SmBiPo (P4/nmm, no. 129) was studied in the Hubbard-I limit (on PBEsol, with multiplets scaled to measurement), where its 4f electron-addition energy relative to the Fermi level equals 0.35 eV and its Ln valence from DFT+Hubbard-I equals 3.